Calculated properties

barium strontium fluoride (Ba2SrF6) in Immm was studied in hybrid DFT (HSE06), where its volume equals 18.7 A^3/atom. Within DFT (r2SCAN), beryllium tantalum nitride (Be2TaN2) in P-3m1 is found to have a volume of 8.1 A^3/atom. Within DFT (r2SCAN), scandium ruthenium telluride (Sc2RuTe2) in I-42d is found to have a volume of 23.4 A^3/atom. cesium lanthanum titanium oxide (CsLaTiO4) in P4/nmm was studied in DFT (r2SCAN), where its volume equals 16.5 A^3/atom. Mg4AsI5 in P-62m was studied in SevenNet-l3i5 (machine-learned potential), where its volume equals 35.9 A^3/atom. ordered Sc0.5In0.5N in P4/mmm (-1% biaxial strain in the (001) plane) was studied in DFT-PBEsol, where its volume equals 11.7 A^3/atom. GeSiC2 in P-6m2 (-3% uniaxial strain along [1-100]) was studied in PBE+D3(BJ), where its volume equals 14.1 A^3/atom. Within DFT (r2SCAN), the Li-Pt-In compound LiPtIn2 in Fm-3m is found to have a volume of 17.6 A^3/atom. B2 AgSc in Pm-3m was studied in DFT (r2SCAN), where its volume equals 20.0 A^3/atom. As measured, it has a volume of 19.86 Å³/atom (diffraction). Within r2SCAN+rVV10, bismuth bromide (BiBr3) in R-3 is found to have a volume of 35.2 A^3/atom. Experiment gives BiBr3 (C2/m) a volume of 36.37 Å³/atom (diffraction). Within DFT (r2SCAN), SnCdSeBr2 in Cmcm is found to have a volume of 29.6 A^3/atom. Within DFT-PBEsol, tin sulfide (SnS) in P4_2/mmc is found to have a volume of 25.5 A^3/atom. In experiments on SnS (Pnma), the volume is 24.54 Å³/atom (diffraction). Within DFT (r2SCAN), HgSbO3 in P-31m is found to have a volume of 18.3 A^3/atom. Cu2MnIn in Fm-3m was studied in DFT (r2SCAN), where its volume equals 14.7 A^3/atom. Measurements on it find a volume of 14.80 Å³/atom (diffraction). Within HSE06+D3, lithium indium sulfide (LiInS2) in Pmc2_1 is found to have a volume of 21.6 A^3/atom. Experiment gives LiInS2 (Pna21) a volume of 22.43 Å³/atom (diffraction). Within r2SCAN+D3(BJ), Nb2SSe2Te in P3m1 is found to have a volume of 22.6 A^3/atom. EuMgAg in Pnma was studied in DFT-PBE, where its volume equals 26.4 A^3/atom. K2SrZnBi2 in R-3m was studied in hybrid DFT (HSE06), where its volume equals 39.6 A^3/atom. Within DFT-PBEsol, hcp Tc in P6_3/mmc is found to have a volume of 14.0 A^3/atom. Experimentally, it has a volume of 14.30 Å³/atom (diffraction). iron oxide (FeO) in Fm-3m (+1.6% biaxial strain in the (111) plane) was studied in DFT (LDA), where its volume equals 9.3 A^3/atom. Measurements on unstrained FeO (Fm-3m) find a volume of 10.12 Å³/atom (298 K, diffraction). the Ru-Rh-Al compound RuRhAl2 in P4/mmm was studied in DFT (r2SCAN), where its volume equals 13.2 A^3/atom. Pb2Ta3S6 in P-3m1 was studied in vdW-DF-cx, where its volume equals 20.8 A^3/atom. Within rev-vdW-DF2, zirconium tungsten titanium selenide (Zr2WTiSe8) in C2/m is found to have a volume of 22.7 A^3/atom. Within DFT-PBEsol, NaNO3 in Cc is found to have a volume of 12.9 A^3/atom. In experiments on NaNO3 (R-3c), the volume is 12.48 Å³/atom (293 K, diffraction).